Fr3CrF7 [Pbam, no. 55] / r2SCAN+U / magnetization: 0.10 T
Ca6Zn2N [P21/c] / r2SCAN / magnetization: 0.021 T / spin polarisation P(E_F): 14 %
MnNi3 [P63/mmc] / r2SCAN / magnetization: 1.47 T / spin polarisation P(E_F): -56 % [measured: MnNi3 (Cu3Au type, ordered, Pm-3m): saturation magnetisation = 1.11 T (annealed near 400 C, low temperature, approximate)]
YMgSn [Pnma, no. 62] / r2SCAN / magnetization: 0.089 T / spin polarisation P(E_F): 0.0 %
MnTiTe4 [P2/m] / r2SCAN+rVV10 / magnetization: 0.24 T / spin polarisation P(E_F): 59 %
NaCrF6 [Pnma, no. 62] / r2SCAN+U / magnetization: 0.11 T
TlAmBr3 [Cmcm] / r2SCAN+rVV10 / magnetization: 0.48 T
EuCdPb [P6_3mc, no. 186] / r2SCAN / magnetization: 0.94 T / spin polarisation P(E_F): 60 %
Zr3AgO [Pm-3m, no. 221] / r2SCAN / magnetization: 0.049 T / spin polarisation P(E_F): 22 %
Ca5Au2Bi [I4/mcm, no. 140] / r2SCAN / magnetization: 0.018 T / spin polarisation P(E_F): 20 %
UCoGe [Pnma, no. 62] / r2SCAN / magnetization: 0.25 T / spin polarisation P(E_F): 44 % [measured: saturation moment per atom = 0.02333 μB (orthorhombic TiNiSi-type, 2 K, magnetization)]
NiPt3 [C2/m, no. 12] / r2SCAN / magnetization: 0.37 T / spin polarisation P(E_F): -25 %
V2Ni13 [P-1, no. 2] / r2SCAN / magnetization: 0.34 T / spin polarisation P(E_F): -47 %
Mg2MnO4 [P4_122, no. 91] / r2SCAN+U / magnetization: 0.49 T
FeCo6Zn [P-6m2] / r2SCAN / magnetization: 1.73 T / spin polarisation P(E_F): -68 %
Sr2TiRuO6 [P4/mmm, no. 123] / r2SCAN / magnetization: 0.19 T / spin polarisation P(E_F): -97 %
La3B4 [Immm] / r2SCAN / magnetization: 0.002 T / spin polarisation P(E_F): 1 %
Rb3LiSc2Cl9 [P-3m1, no. 164] / r2SCAN+rVV10 / magnetization: 0.030 T / spin polarisation P(E_F): 100 %
V2Ru3Si [Cmmm, no. 65] / r2SCAN / magnetization: 0.25 T / spin polarisation P(E_F): 59 %
CaRu3B2 [P6/mmm] / r2SCAN / magnetization: 0.25 T / spin polarisation P(E_F): -49 %
Tl2Pu2TiS6 [C2/m, no. 12] / r2SCAN+rVV10 / magnetization: 0.40 T
CuN4H12I4 [C2/m, no. 12] / r2SCAN+rVV10 / magnetization: 0.037 T
Ba2NpS6 [P42/nmc] / r2SCAN+rVV10 / magnetization: 0.15 T
Ca9In4 [I4/m, no. 87] / r2SCAN / magnetization: 0.017 T / spin polarisation P(E_F): 11 %